Simulation summary

Crystal; Symmetry; Functional; Result; measured
strontium gallium tantalum oxide SrGaTaO₅; C2/c, #15; r2SCAN, harmonic; "ratio of the lowest phonon gap's upper edge to its lower (1 if there is no gap) by r2SCAN 1.03; zero-point energy by r2SCAN 65.1 meV per atom; vibrational entropy at 298 K by r2SCAN 168.8 J/(mol K)"; -
Nd2S3; Pnma; r2SCAN, harmonic; "ratio of the lowest phonon gap's upper edge to its lower (1 if there is no gap) by r2SCAN 1; zero-point energy by r2SCAN 33.4 meV per atom; vibrational entropy at 298 K by r2SCAN 160.5 J/(mol K)"; standard entropy 185.4 J/(mol K) (orthorhombic, 298 K)
palladium telluride PdTe; Cmcm, #63; PBEsol+DMFT; electronic heat capacity coefficient γ 2.448 mJ/(mol K²); PdTe (P63/mmc): Sommerfeld coefficient 6.3 mJ/(mol K²) (below 10 K, from the heat capacity, on a polycrystal)
NaCl-type SnAs; -; r2SCAN with the coupling to phonons; Sommerfeld coefficient γ in r2SCAN 2.26 mJ/(mol K²); Sommerfeld coefficient 2.66 mJ/(mol K²) (from 0.4 to 6 K, by thermal relaxation calorimetry, on a crystal)
Lu-Ni compound LuNi₅; P6/mmm, #191; r2SCAN+DMFT at 600 K with a fixed double counting; "magnetic ions' share of the states at the poorer edge of the gap by DMFT, taken as 0 if there is no gap or a wide band sets it 0.00 %; electronic heat capacity coefficient by DMFT 30.12 mJ/(mol K²)"; -
V-Fe-Pt compound VFePt₂; P4/mmm, #123; PBEsol+DMFT; electronic heat capacity coefficient γ 19.364 mJ/(mol K²); -
Sr2CaAg3Sn4; P-4m2; DFT-r2SCAN; "energy above hull 103 meV/atom; cohesive energy 3.16 eV/atom; states at Fermi level 0.49 per eV per atom; unenhanced Sommerfeld coefficient 11.5 mJ/(mol K²); density 6.15 g/cm³; formation energy with spin-orbit coupling -0.427 eV/atom"; -
CsLiEu2O4; Cmcm; DFT-r2SCAN; "energy above hull 0.0 meV/atom; cohesive energy 4.84 eV/atom; states at Fermi level 0.08 per eV per atom; unenhanced Sommerfeld coefficient 1.52 mJ/(mol K²); density 6.58 g/cm³"; -
Sr₂GeO₄; P2₁/c, #14; DFT-r2SCAN; "vibrational entropy (50 K) 14.0 J/(mol K); vibrational entropy (100 K) 49.7 J/(mol K); vibrational entropy (200 K) 117.6 J/(mol K); vibrational entropy (298 K) 169.4 J/(mol K); vibrational entropy (600 K) 276.5 J/(mol K); vibrational entropy (1000 K) 361.9 J/(mol K)"; -
zinc cobalt iron oxide ZnCoFe₄O₈; F-43m, #216; r2SCAN+U; "isochoric heat capacity (50 K) 28 J/(mol K); isochoric heat capacity (100 K) 97 J/(mol K); isochoric heat capacity (200 K) 211 J/(mol K); isochoric heat capacity (298 K) 270 J/(mol K); isochoric heat capacity (600 K) 326 J/(mol K); isochoric heat capacity (1000 K) 340 J/(mol K)"; -
CuGaTeSe; R3m, #160; r2SCAN+rVV10; "energy above hull 114 meV/atom; cohesive energy 3.42 eV/atom; states at Fermi level 0.24 per eV per atom; unenhanced Sommerfeld coefficient 2.28 mJ/(mol K²); density 5.73 g/cm³; formation energy with spin-orbit coupling -0.323 eV/atom"; -
lanthanum indium tin oxide La₄InSnO; Cmcm, #63; DFT-r2SCAN; "energy above hull 71 meV/atom; cohesive energy 4.83 eV/atom; states at Fermi level 0.82 per eV per atom; unenhanced Sommerfeld coefficient 13.58 mJ/(mol K²); density 6.34 g/cm³; formation energy with spin-orbit coupling -1.369 eV/atom"; -